Computed values

Formula & Symmetry & Functional & Result & experimental value \\
\hline
AgInBr4 & #112 & HSE06 & calculated least direct gap 3.31 eV; calculated band gap with spin-orbit coupling 3.22 eV & - \\
V2Si2O7 & P-1 & HSE06 & calculated least direct gap 3.23 eV & - \\
Ba2HfSnO6 & #225 & r²SCAN & calculated least direct gap 4.85 eV; calculated band gap with spin-orbit coupling 4.85 eV & - \\
Hg3SeS2 & #9 & HSE06 & calculated least direct gap 0.15 eV; calculated band gap with spin-orbit coupling 0.11 eV; density 7.61 g/cm³; energy above competing phases 3 meV/atom & - \\
Ra2CuHgO4 & #123 & HSE06 & calculated least direct gap 2.69 eV; calculated band gap with spin-orbit coupling 1.85 eV & - \\
K4BaNp3O12 & #229 & HSE06 & calculated least direct gap 3.57 eV & - \\
YScV2O8 & #119 & HSE06 & calculated least direct gap 4.31 eV & - \\
Rb4GeTcS6 & P1 & HSE06 & calculated least direct gap 2.02 eV & - \\
Li4Ni2OF7 & #8 & r²SCAN+U & calculated least direct gap 1.41 eV & - \\
Fr2RbPbF6 & Fm-3m & r²SCAN & calculated least direct gap 0.66 eV; calculated band gap with spin-orbit coupling 0.56 eV & - \\
Ca6N2Te3 & R-3c & HSE06 & calculated least direct gap 2.85 eV; calculated band gap with spin-orbit coupling 2.77 eV & - \\
K3LuIr2O9 & P63/mmc & r²SCAN & calculated least direct gap 0.79 eV; calculated band gap with spin-orbit coupling 0.53 eV & - \\
Sr3MgGe2O8 & #15 & r²SCAN & calculated least direct gap 4.62 eV & - \\
Y2NiSiO6 & #4 & HSE06 & calculated least direct gap 4.36 eV; density 4.90 g/cm³ & - \\
Be3P2Se2 & I41/amd & HSE06 & calculated least direct gap 0.95 eV & - \\
CeYbS3 & #63 & HSE06 & calculated least direct gap 1.37 eV & CeYbS3 (Pnma): band gap 1.3 eV (diffuse reflectance) \\
RbSb(AsO4)2 & #148 & HSE06 & calculated least direct gap 4.59 eV; calculated band gap with spin-orbit coupling 4.41 eV; calculated least direct gap with spin-orbit coupling 4.58 eV & - \\
FeC2O4·2H2O & #15 & HSE06 & calculated least direct gap 2.84 eV & - \\
Cs2NiIrO6 & #164 & HSE06 & calculated least direct gap 2.20 eV & - \\
CaMnCl6 & #5 & HSE06 & calculated least direct gap 2.22 eV & - \\
thortveitite-type scandium pyrogermanate & - & r²SCAN & calculated least direct gap 5.17 eV & - \\
zinc-blende beryllium sulfide & #216 & HSE06 & calculated least direct gap 6.79 eV; calculated band gap with spin-orbit coupling 4.06 eV & band gap 5.5 eV \\
Pb3SeS2 & #15 & HSE06 & calculated least direct gap 0.77 eV; calculated band gap with spin-orbit coupling 0.25 eV; calculated least direct gap with spin-orbit coupling 0.25 eV & - \\
NH4CrCl3 & #9 & HSE06+D3 & calculated least direct gap 2.81 eV; density 2.32 g/cm³ & - \\